[DFT-r2SCAN] Pr2Mn3Sb4S12 [P-1]: mean-field transition temperature T_MF without 4f moments = 208 K, Curie-Weiss temperature Θ_CW (4f moments not included) = -209 K, spin-wave bandwidth = 22 meV, fastest spin-wave speed = 7.8 km/s, lowest magnon propagation speed = 0.95 km/s
[DFT-r2SCAN] La₃MgNi₈ [R3m]: temperature coefficient of resistivity at 300 K = 0.35 % per K, specific electrical resistance at 77 K = 12 micro-ohm cm, lowest 8 nm nanowire resistivity among the three axes at 300 K = 81 micro-ohm cm, 300 K current-weighted mean free path of conduction electrons = 4.4 nm, Drude relaxation time at 300 K = 17 fs, electronic thermal conductivity κ_e at 300 K estimated using the Wiedemann-Franz law = 11 W/(m K)
[DFT-r2SCAN] Ba₈NiAgAu₂ [P2/m]: N_5d(E_F) of Ba in states/(eV·Ba atom) = 0.76, N_3d(E_F) of Ni in states/(eV·Ni atom) = 0.14, N_4d(E_F) of Ag in states/(eV·Ag atom) = 0.014, N_5d(E_F) of Au in states/(eV·Au atom) = 0.023
[r²SCAN + SOC] pyrochlore Y₂Mn₂O₇: spin contribution to the magnetization = 0.57 T [expt.: saturation moment per atom 0.4818 μB (powder, 5 K, magnetization versus field)]
[r²SCAN+rVV10] Cr(110) on Nb2C(0001) (anti-CdI2 structure): work of separation = 5.05 J m⁻², work of adhesion (limited to the metal's work of cohesion) = 5.05 J m⁻², interfacial separation = 2.39 Å
[r²SCAN+U+rVV10] K₂MnInCl₆ [P1̄]: avg. Bader vol. (K) = 22.0 Å³, avg. Bader vol. (Mn) = 11.9 Å³, avg. Bader vol. (In) = 21.8 Å³, avg. Bader vol. (Cl) = 31.8 Å³
[r²SCAN+rVV10] half-Heusler LiCdSb: electron density-of-states effective mass = 0.069 m_e, 300 K effective density of conduction-band states N_C = 4.6e+17 per cm³, energy offset of the second conduction band from the first = 1.91 eV, m_h* = 0.28 m_e, DOS effective mass m*_DOS (holes) = 1.0 m_e, 300 K effective density of valence-band states N_V = 2.6e+19 per cm³
[r²SCAN+U] Mg₃VO₄ [I4₁32]: theoretical minimum direct band gap = 2.72 eV
[DFT-r2SCAN] MgCu₄Zn₈ [I4/mmm]: unscreened Drude plasma energy = 5.10 eV, lowest-energy plasmon = 12.55 eV, −Re(ε)/Im(ε) at a wavelength of 633 nm = 1.1, solar energy absorption of an opaque layer = 22 %, visible light transmission (VLT) through a 10 nm film = 16 %, width of the hyperbolic region = 0.00 eV
[HSE06 + SOC] junction between Al₀.₂₅In₀.₇₅Sb and InSb on a (001) InSb substrate: CBO (InSb − Al0.25In0.75Sb) = -0.256 eV, VBO (Al0.25In0.75Sb − InSb) = -0.053 eV, theoretical bandgap of Al0.25In0.75Sb = 0.387 eV, theoretical bandgap of InSb = 0.077 eV
[DFT-r2SCAN] LaNiAuSn₂ [P4/nmm]: optical reflectivity R at 450 nm = 43 %, optical reflectivity R at 550 nm = 51 %, optical reflectivity R at 633 nm = 50 %, optical reflectivity R at 650 nm = 50 %
[DFT-r2SCAN] CaIrZnAl [C2/m]: stiffness coefficient c46 = -4.7 GPa
[r²SCAN + SOC] pyrochlore Tb₂Ti₂O₇, hole transport: thermopower at 600 K for a doping level of 1e+18 cm⁻³ = 780 uV/K, thermopower at 600 K for a doping level of 1e+19 cm⁻³ = 582 uV/K, thermopower at 600 K for a doping level of 1e+20 cm⁻³ = 384 uV/K, thermopower at 600 K for a doping level of 1e+21 cm⁻³ = 188 uV/K
[DFT-HSE06] Bi₂Sn₂Te₅ [P3̄m1]: theoretical minimum direct band gap = 0.70 eV
[r²SCAN+rVV10] a-Si₂₆.₄Al₁₃O₃₇.₆N₂₃.₁ (remark: a learned potential made the glass): harmonic lattice specific heat C_V at 100 K = 0.210 J g⁻¹ K⁻¹, harmonic lattice specific heat C_V at 150 K = 0.368 J g⁻¹ K⁻¹, harmonic lattice specific heat C_V at 200 K = 0.510 J g⁻¹ K⁻¹, harmonic lattice specific heat C_V at 250 K = 0.630 J g⁻¹ K⁻¹, harmonic lattice specific heat C_V at 300 K = 0.731 J g⁻¹ K⁻¹, harmonic lattice specific heat C_V at 400 K = 0.880 J g⁻¹ K⁻¹
[r²SCAN shifted to the HSE06 gap] Sr2DyNbO6 [P21/c] (remark: 4f levels left out): absorption threshold for vertical transitions at α = 1 μm⁻¹ = 5.06 eV, theoretical optical absorption onset relative to E_g = 0.18 eV, absorption threshold for vertical transitions at α = 10 μm⁻¹ = 5.22 eV, coefficient of direct absorption for 589 nm light = 0.00 per μm, ideal solar conversion efficiency of a 0.5 micron thick PV cell without phonon-assisted absorption = 0.0 %